First-principles data

Electrons in the conduction band of MgHfO$_{3}$ in No. 161 was studied in r²SCAN+SOC, where its thermopower at 900 K for a doping level of 1e+18 cm⁻³ equals -860 μV/K, its thermopower at 900 K for a doping level of 1e+19 cm⁻³ equals -661 μV/K, its thermopower at 900 K for a doping level of 1e+20 cm⁻³ equals -463 μV/K and its thermopower at 900 K for a doping level of 1e+21 cm⁻³ equals -265 μV/K.
Within r²SCAN+rVV10, Pb$_{4}$SBr$_{6}$ in No. 8 is found to have a mean energy of the filled bromine 4p states measured from the valence band edge of -2.02 eV.
Within r²SCAN+U, Magnéli phase V$_{5}$O$_{9}$ is found to have a formation energy per atom of -2.50 eV atom⁻¹. When it is measured, the formation enthalpy is -3393 kJ/mol (powder, 298.15 K, combustion calorimetry).
Within PBEsol+DMFT, CrGa$_{2}$ in No. 191 is found to have a long-time d-shell moment in the paramagnet (maximum over sites) of 3.615 μB and a largest instantaneous d-shell moment m$_{inst}$ of 3.844 μB.
Ca$_{11}$Cu$_{4}$In$_{9}$ in No. 65 was studied in r2SCAN, where its EFG V$_{zz}$ (Cu) equals 6.41 ×10²¹ V/m², its Cu quadrupolar asymmetry parameter η$_{Q}$ equals 0.67, its unsigned quadrupole coupling constant (QCC) of Cu equals 34.1 MHz and its highest NQR transition frequency for Cu equals 18.3 MHz.
LiGe$_{2}$N$_{3}$ in No. 36 was studied in r2SCAN, where its largest linear electro-optic coefficient equals 0.75 pm/V, its (n³r)_max equals 8.16 pm/V and its maximum electro-optic figure of merit n³r/ε (ε along the field) equals 0.86 pm/V.
Within r²SCAN+rVV10, Nb$_{2}$VPb$_{5}$Te$_{2}$ in No. 123 (remark: the magnetic order is undecided) is found to have a magnetic moment of 0.01 μ_B/atom.
Within r2SCAN, KBaB$_{5}$O$_{9}$ in No. 14 (at 300 K) is found to have a lattice heat conductivity of 1.5 W/(m K), a lattice thermal conductivity κ$_{l}$ in the absence of isotopic disorder of 1.6 W/(m K), a polycrystalline lattice thermal conductivity (100 nm grain size) of 1.4 W/(m K), a thermal diffusivity due to phonons of 0.83 mm²/s, a heat capacity at constant volume (C$_{v}$) of 1.86 MJ/(m³ K) and a heat-capacity-weighted relative anharmonic linewidth (% of phonon frequency) of 2.7.